Calculated properties

1. Co1 Cs4 O5 Rb2 Zn1 (Cm): r2SCAN+U m$_{e}$*[010] 0.41 mₑ, effective electron mass m*$_{e}$ (∥ [101]) 0.44 mₑ, effective electron mass m*$_{e}$ (∥ [10−1]) 0.52 mₑ
2. perovskite HoVO$_{3}$, temp. 600 K: r2SCAN+U median MFP of heat-carrying phonons 21 nm, κ-weighted median phonon speed 2.9 km/s, median relaxation time of heat-carrying phonons 7.0 ps
3. Ruddlesden-Popper strontium orthotitanate (I4/mmm), sheared by +3% between the [110] and [001] axes: GGA-PBEsol (remark: doubtful) hole effective mass m$_{h}$* harmonically averaged over directions 1.467 mₑ
4. B3 Bi1 F12 (P6$_{3}$/m), mobile electrons: r2SCAN with spin–orbit coupling (remark: The electrons are so heavy that they may hop rather than move in bands, which the calculation assumes) S (600 K, doping 1e+18 cm⁻³) -785 μV/K, S (600 K, doping 1e+19 cm⁻³) -587 μV/K, S (600 K, doping 1e+20 cm⁻³) -388 μV/K, S (600 K, doping 1e+21 cm⁻³) -181 μV/K
5. Ba2 Cu1 Ni1 Sb2 (P-6m2): r2SCAN+rVV10 V$_{zz}$(Ba) -6.39 ×10²¹ V/m², Ba-site field-gradient asymmetry parameter 0.00, magnitude of C$_{Q}$(Ba) 36.5 MHz, highest-frequency Ba NQR line 18.2 MHz, V$_{zz}$(Cu) 7.80 ×10²¹ V/m², Cu-site field-gradient asymmetry parameter 0.00
6. BaIn2F8 (C2/m): r2SCAN shifted to the HSE06 gap direct optical absorption onset E$_{onset}$ at 1 μm⁻¹ 6.30 eV, calculated absorption onset energy minus bandgap 0.17 eV, direct optical absorption onset E$_{onset}$ at 10 μm⁻¹ 7.24 eV, direct optical absorption coefficient α at λ = 589 nm 0.00 per μm, photovoltaic efficiency limit of a 0.5 μm film from direct optical transitions 0.0 %
7. β-strontium disilicide: r²SCAN mean atomic volume 23 Å³/atom [measured: volume = 22.63 Å³/atom (diffraction)]
8. At1 Lu1 Te1 (Pmmn): r2SCAN+rVV10 shifted to the HSE06 gap long-wavelength limit of the optical refractive index n$_{∞}$ 2.57, ε$_{∞}$ 6.63, index of refraction n for 589 nm light 2.85, birefringence Δn at long wavelengths 0.175, birefringence at a wavelength of 589 nm 0.324, direct optical absorption onset E$_{onset}$ at 1 μm⁻¹ 2.84 eV
9. denningite-type CuMnTe$_{4}$O$_{10}$: r2SCAN+U magnetization M 0.0 μB/atom
10. Ag5 Ba2 La1 S6 (C2/m): r2SCAN with spin–orbit coupling intrinsic S at T = 900 K (DOS scattering model) -845 μV/K
11. pyrite-type PdN2 (Pa-3): r²SCAN phonon free energy at 50 K 78 meV atom⁻¹, phonon free energy at 100 K 77 meV atom⁻¹, phonon free energy at 200 K 67 meV atom⁻¹, phonon free energy at 298 K 50 meV atom⁻¹, phonon free energy at 600 K -37 meV atom⁻¹, phonon free energy at 1000 K -206 meV atom⁻¹
12. Rh3Zn2Ge2 (R-3m): r²SCAN plasma energy 5.49 eV, Fermi-surface rms average of v$_{F}$ 6.02 ×10⁵ m/s, resistivity–mean free path product (ρλ) 11.0 ×10⁻¹⁶ Ω m², smallest intraband plasma frequency 4.26 eV, ħω_p (max) 6.02 eV, resistivity × MFP along the best axis 9.02 ×10⁻¹⁶ Ω m²
13. Ca3 Cl3 S1 Se2 Tl3 (Cm): HSE (remark: doubtful: it includes the strain energy of another functional's geometry) formation energy referenced to the R3m phases of CaTlSeCl and CaTlSCl -0.279 meV atom⁻¹
14. Sc4ZrRh5 (P4/mmm): r²SCAN absorptive part of the interband relative permittivity at 0.5 eV 73, absorptive part of the interband relative permittivity at 0.75 eV 43, absorptive part of the interband relative permittivity at 1 eV 29, absorptive part of the interband relative permittivity at 1.25 eV 22, absorptive part of the interband relative permittivity at 1.5 eV 16, absorptive part of the interband relative permittivity at 2 eV 11
15. N5 Nb1 Zr4 (I4/m): r²SCAN r2SCAN logarithmically averaged phonon energy ħω_log 13.3 meV, London magnetic penetration depth of the defect-free crystal from r2SCAN 46 nm, ξ$_{0}$ (clean limit, r2SCAN) 33 nm, relative width of the superconducting gap distribution on the Fermi surface (r2SCAN functional) 82 %, twice the first moment of the Eliashberg function α²F(ω) in r2SCAN 880 meV²
16. Cr2 Ga1 V6 (C2/m): r²SCAN modulus of rigidity (G) 64.3 GPa, Young's modulus of elasticity 164 GPa, Poisson's ratio 0.27, calculated density 6.64 g/cm³, bulk modulus (K) 119 GPa, Ranganathan–Ostoja-Starzewski anisotropy index 0.20